Crystal	Symmetry	Case	Method	Remark	Result	experiment
graphite (carbon)	P6$_3$/mmc	+0.5% biaxial strain in the (0001) plane	LDA	-	E$_{strained}$ − E$_{unstrained}$ 1.673 meV per atom; average of the two in-plane principal stresses (tension taken as positive) 6.343 GPa	-
Pd$_2$CuGa	Cmcm	-	r²SCAN	-	crystallographic density D$_x$ 10.50 g/cm3; energy relative to the most stable decomposition products -14 meV per atom; cohesive energy (E$_{coh}$) 4.23 eV per atom; N(E$_F$) 0.23 per eV per atom	-
MgFeF6	C2	-	r2SCAN+U	-	crystallographic density D$_x$ 3.56 g/cm3; energy relative to the most stable decomposition products 39 meV per atom	-
famatinite-type InGa3P4	I-42m	-	LDA	-	computed band gap 1.3 eV	-
LiAgTe	I4/mmm	-	r2SCAN+rVV10	-	atomic volume 32 A^3/atom	-
orthorhombic perovskite CaCrO$_3$	-	double counting: following, kelvin: 600	PBEsol+DMFT at 600 K, paramagnetic	-	computed paramagnetic-phase band gap from dynamical mean-field theory 0.0 eV; m*/m$_{band}$ (DMFT) 3.4; Sommerfeld coefficient γ per formula unit from DMFT 36.1 mJ/(mol K²); max. long-lived local moment m$_z$ (DMFT, PM phase) 1.8 μB; maximum root-mean-square z component of the instantaneous local moment in DMFT 2.30 μB	-
cobalt arsenide	P6$_3$/mmc	-	r2SCAN+rVV10	-	crystallographic density D$_x$ 8.34 g/cm3; energy relative to the most stable decomposition products 42 meV per atom; cohesive energy (E$_{coh}$) 4.21 eV per atom; N(E$_F$) 0.56 per eV per atom	CoAs (orthorhombic, Pnma): density 8.22 g/cm³ (298 K)
AgCu$_3$O$_2$	R-3m	-	r2SCAN+rVV10	-	hole effective mass m$_h$* harmonically averaged over directions 0.528 m_0; arithmetic mean of the Voigt and Reuss shear moduli 9.02 GPa; Hill-averaged Young's modulus 26.20 GPa; elastic stiffness coefficient c$_{11}$ 108.2 GPa; elastic stiffness coefficient c$_{12}$ 73.30 GPa	-
2H-silicon carbide	P6$_3$mc	+4.5% biaxial strain in the (10-10) plane	PET-OMAD-S (machine-learned potential)	-	atomic volume 11 A^3/atom	unstrained SiC (P63mc): volume 10.34 Å³/atom (diffraction)
zinc-blende ZnS	F-43m	-	GGA-PBEsol	-	computed band gap 2.1 eV	band gap 3.8 eV (zincblende, direct)
Mo5Ag2	Fmmm	-	r²SCAN	-	atomic volume 16 A^3/atom	-
L10 FeNi	-	-	r²SCAN	-	B$_0$ 196 GPa	-
Li$_3$Pd$_3$InGaGe$_4$	Pbam	-	r²SCAN	-	atomic volume 16 A^3/atom	-
Sr$_5$NiV$_4$O$_{14}$	P1	-	PBE+U	-	net spin moment 0.2 μB per atom	-
magnesium orthosilicate	Fd-3m	-0.8% biaxial strain in the (001) plane	LDA	-	computed band gap 5.1 eV	unstrained Mg2SiO4 (forsterite, Pnma): band gap 8.7 eV (300 K, normal-incidence specular reflectance)
ZrMoP	P-62m	-	r2SCAN, for the best-conducting or the mean polarisation	-	lowest plasmon energy for the electric field along the most conductive direction or averaged over directions 21.10 eV	-
AcAl$_2$Ge$_2$	I4/mmm	-	r²SCAN	-	crystallographic density D$_x$ 6.42 g/cm3; energy relative to the most stable decomposition products 69 meV per atom; cohesive energy (E$_{coh}$) 4.13 eV per atom; N(E$_F$) 0.34 per eV per atom	-
La$_2$Rh$_3$IrSi$_4$	Ibam	-	GGA-PBEsol	-	crystallographic density D$_x$ 8.62 g/cm3; N(E$_F$) 0.52 per eV per atom	-
Ac2CoAlO6	Fm-3m	-	r²SCAN	-	formation energy from the elements -3.1 eV per atom	-
LiBr	P63/mmc	-	PBE+D2	without LO-TO splitting	top zone-centre optical mode 463 cm^-1	LiBr (Fm-3m): highest zone-centre phonon 171 cm⁻¹ (film, 295 K, far-infrared transmission minimum)
CaCoO$_3$	Cmcm	-	r²SCAN	-	formation energy from the elements -2.0 eV per atom	-
barium iron tantalate	P4/mmm	-	CHGNet 0.3.0 (machine-learned potential)	not the ground state	frequency of the lowest Γ-point optical mode (negative values denote imaginary frequencies) -27.91 cm^-1	-
HfNi$_3$B$_4$	P6$_3$/m	-	GGA-PBE	-	net spin moment 0.0 μB per atom	-
PdCuZn$_2$	Fm-3m	-	r²SCAN	-	computed band gap 0.0 eV	-